DFT results

formula & space group & method & volume [Å³ per atom] & observed \\
\hline
C$_4$H$_{14}$CuK$_2$N$_6$O$_8$ & P2$_1$/c & r2SCAN+rVV10 & 9.5 & volume = 10.15 Å³/atom (diffraction) \\